r²SCAN + SOC run on La3YO6 (space group Ia-3), p-type conduction finished: maximum S²σ/τ at 300 K = 3.7 ×10¹⁰ W/(m K² s), maximum S²σ/τ at 600 K = 6.1 ×10¹⁰ W/(m K² s), maximum S²σ/τ at 900 K = 7.6 ×10¹⁰ W/(m K² s)
r²SCAN run on Sr3Pd7Si2 (space group R-3m) finished: cell volume per atom = 19 A^3/atom
r²SCAN+rVV10 run on (001)-oriented Ba3ScSb3 surface (space group Cmce) finished: surface formation energy = 0.4 J/m^2
HSE run on C (space group Fd-3m), complex of the H interstitial and substitutional Al finished: binding energy of the complex (Fermi level at the valence band maximum, energy cost of separating the pair) = 1.60 eV, binding energy of the complex (Fermi level in the middle of the gap, energy cost of separating the pair) = 1.45 eV, binding energy of the complex (Fermi level at the conduction band minimum, energy cost of separating the pair) = -1.26 eV, binding energy of the complex (neutral pair from neutral constituents, energy cost of separating the pair) = 3.23 eV
r²SCAN run on EuBi2O4Cl (space group P4/mmm) (remark: without LO-TO splitting) finished: highest Γ-point phonon frequency = 529 cm⁻¹
r²SCAN run on Mo16Ga7B16 (space group Pmm2), without spin polarization finished: crystallographic density D_x = 8.33 g/cm^3, cohesive energy of the solid = 5.76 eV per atom, DOS at the Fermi level = 0.242 per eV per atom
r²SCAN with HSE06 band edges run on Ag2VO2(AsO4) (space group P-1), As self-interstitial (remark: further charges may be stable) finished: number of unpaired electrons in the +3 charge state = 0.00, number of unpaired electrons in the +1 charge state = 2, number of unpaired electrons in the -1 charge state = 0.00
GGA-PBEsol run on Mg5InSi (space group P4/mmm) finished: K_0 = 46 GPa
r²SCAN run on In2Al4Sb3As3 (space group P3m1) finished: crystallographic density D_x = 4.610 g/cm^3, average nearest-neighbour interatomic distance = 2.591 Å, lattice constant a = 4.262 Å, c = 21.25 Å, average nearest-neighbor distance at the 4-coordinate In site = 2.710 Å
HSE12s run on ZrHf2N (space group P4/nmm) finished: average DOS within approximately ±0.2 eV of the Fermi level = 0.433 states/eV per atom
r²SCAN run on Cu8Se3S3 (space group R-3m) finished: bare Drude plasma energy = 2.02 eV, first (lowest) plasmon energy = 1.85 eV, width of the transparent window on the high-energy side of the plasmon = 0.00 eV, opaque-surface solar absorptance α_sol = 52 %, visible light transmittance of a 10 nm film = 76 %, spectral width of the hyperbolic regime = 0.00 eV
r²SCAN run on Er2Pd2Pb (space group P4/mbm) finished: absorption cross section per particle volume (C_abs/V) for a small sphere immersed in water, 400 to 700 nm = 16 μm²/μm³, absorption cross section per particle volume (C_abs/V) for a small sphere immersed in water, 700 to 1350 nm = 5.7 μm²/μm³
r²SCAN run on SrCa2Ir (space group Pnma) finished: electric field gradient V_zz at Sr = 5.80 ×10²¹ V/m², (V_xx − V_yy)/V_zz at the Sr site = 0.76, Sr quadrupolar coupling magnitude = 42.8 MHz, max. NQR freq. (Sr) = 6.79 MHz, electric field gradient V_zz at Ca = 3.18 ×10²¹ V/m², (V_xx − V_yy)/V_zz at the Ca site = 0.33
r²SCAN+U run on CoFe2F8 (space group I-42m) finished: distance between the nearest iron and fluorine atoms = 1.89 Å, distance between the nearest cobalt and fluorine atoms = 1.99 Å
HSE run on GaAlN2 (space group Pna21) finished: computed direct gap E_g^dir = 4.39 eV
HSEsol run on B2 ScRh (space group Pm-3m) finished: lattice constant a = 3.177 Å; vs observed: a = 3.206 Å (experimental lattice constant quoted from earlier work)